Computed values

When ZnCrPuO6 (P-31c) is calculated with r²SCAN+U, the net spin moment is 0.4 μ_B/atom. When NbMn2 Laves phase is calculated with r²SCAN0 (remark: in its own antiferromagnetic order), the net spin moment is 0.0 μ_B/atom. When ThAsTe (#129) is calculated with r²SCAN+rVV10, the net spin moment is 0.0 μ_B/atom. When AuTiS2 (P63/mmc) is calculated with DFT-r2SCAN, the net spin moment is 0.0 μ_B/atom. We ran DFT-r2SCAN on Mn3C2N (#187) and found that its net spin moment is 0.0 μ_B/atom. When Ba3CaMg2Sn3 (#129) is calculated with DFT-r2SCAN, the net spin moment is 0.0 μ_B/atom. When Ba2Bi2CuZnF14 (C2/c) is calculated with r²SCAN+U, the net spin moment is 0.1 μ_B/atom. We ran DFT (LDA) on LaCeCu2Ge2 (#187) and found that its net spin moment is 0.1 μ_B/atom. We ran r²SCAN+rVV10 on elpasolite Cs2NaGdBr6 and found that its net spin moment is 0.7 μ_B/atom. When Ba2NbO4 (I4/mmm) is calculated with DFT-r2SCAN, the net spin moment is 0.0 μ_B/atom. When V4W (#166) is calculated with DFT-r2SCAN, the net spin moment is 0.0 μ_B/atom. We ran DFT-r2SCAN on Au2MoO4 (#132) and found that its net spin moment is 0.0 μ_B/atom. We ran DFT-r2SCAN on D019 Fe3Ga (#194) (+2% [0001] uniaxial strain) and found that its net spin moment is 1.8 μ_B/atom. When zirconium(II) chloride (ZrCl2) (#2) is calculated with r²SCAN+rVV10, the net spin moment is 0.0 μ_B/atom. When VCrIr2 (#123) is calculated with DFT-r2SCAN, the net spin moment is 0.0 μ_B/atom. We ran DFT-r2SCAN on KYbO2 (#194) and found that its net spin moment is 0.2 μ_B/atom. When KYbO2 (R-3m) is measured, the saturation moment per atom is 0.3675 μB (powder, 0.54 K, pulsed-field magnetization).